Calculated properties

Within r2SCAN shifted to the HSE06 gap + spin-orbit coupling, Tl5TaS4Cl2 (space group Amm2) is found to have a refractive index extrapolated to infinite wavelength of 2.45, an electronic dielectric constant of 5.98, a real refractive index (589 nm) of 2.68, an optical birefringence (λ → ∞) of 0.124, a birefringence at 589 nm of 0.183 and a direct absorption onset at α = 1 μm⁻¹ of 2.65 eV.
Within r2SCAN, NiAs-type IrSn (space group P63/mmc) is found to have a dν/dP of the highest-wavenumber mode of 2.7 cm-1/GPa, a mode gamma of the highest-energy phonon of 2.66, a minimum of −∂ln ω_i/∂ln V over modes with ω_i ≥ 50 cm-1 of 1.9 and a volumetric elastic modulus of 170 GPa.
Within rMS-RPBEl, NbAl2Co (space group I4/mmm) (spins alternating (001) planes) is found to have a magnetic moment per atom of 0.0 μB per atom.
Within HSE06, In3O3N (space group Ima2) is found to have a computed band gap of 0.6 eV.
Within r2SCAN, La₁₀Sn₃Te₃ (space group P6̄2m) is found to have a computed band gap with SOC of 0.00 eV.
TlCdMnCl5 (space group C2/c) was studied in r2SCAN+U+rVV10, where its effective mass of holes at 10° to the bc-plane normal equals 1.4 mₑ, its m_h at 10° to [001] equals 12 mₑ and its m_h* (∥ b) equals 24 mₑ.
Within r2SCAN+rVV10, non-crystalline 52.9ZnO·14.9In₂O₃·17.2SiO₂·14.9MgO (remark: a learned potential made the glass; this method failed its lab check; its conductivities tend to be low) is found to have an AF thermal conductivity at 300 K of 0.746 W m-1 K-1 and a thermal diffusivity at 300 K of 0.295 mm²/s.
Within r2SCAN, anti-CdI2-type Ti2O (space group P-3m1) (+2% uniaxial strain along [1-100]) is found to have a density of states within about 0.2 eV of the Fermi energy of 0.324 states/eV per atom, an average Fermi velocity of 4.179 10⁵ m/s, an elastic strain energy of 4.284 meV atom⁻¹ and a longitudinal stress in uniaxial tension (+) or compression (−) of 5.708 GPa.
rhombohedral Ti₅Al₂C₃(0001)/hexagonal Ru(101̄0), coincidence cell 3 was studied in r2SCAN+rVV10, where its separation work equals 5.44 J/m^2, its shortest distance across the interface equals 2.49 Å and its contact potential difference Φ(Ti₅Al₂C₃) − Φ(Ru) equals -0.225 eV.
Within r2SCAN, CaNi₂As₂ (space group P3̄m1) is found to have an ω_p of 4.78 eV, an rms electron group velocity at E_F of 5.20 ×10⁵ m/s, a bulk resistivity × electron mean free path of 11.8 ×10⁻¹⁶ Ω m², a minimum unscreened plasma frequency of 3.43 eV, a largest intraband plasma frequency of 5.33 eV and a resistivity × MFP along the best axis of 9.59 ×10⁻¹⁶ Ω m². As measured, CaNi2As2 (I4/mmm) has a plasma energy of 4.34 eV (single crystal, in the basal plane, 300 K, ab-plane reflectance).
Cd₃ZnS₄ (space group I4̄2m) was studied in r2SCAN, where its r2SCAN-calculated ε_inf equals 5.51.
TaV2In (space group Cmcm) was studied in r2SCAN, where its computed band gap equals 0.2 eV.
scandium monogermanide (space group Cmcm) was studied in r2SCAN, where its one-dimensional rms displacement of Sc atoms at 298 K equals 0.076 Å and its one-dimensional rms displacement of Ge atoms at 298 K equals 0.076 Å.
tricalcium tellurate (space group R3̄) was studied in LDA, where its directionally averaged hole effective mass (harmonic mean) equals 2.066 mₑ.
trititanium aluminide(100) surface (space group Pmmn) (9.2 Å thick) was studied in r2SCAN+rVV10, where its density of states within about 0.2 eV of the Fermi energy equals 1.157 states/eV per atom.
Within r2SCAN, Y₃CuSiS₇ (space group P6₃) (temp. 300 K) is found to have a median phonon mean free path for heat conduction of 34 nm, a median group speed of heat-conducting phonon modes of 2.7 km/s and a τ_median of heat-conducting phonons of 10 ps.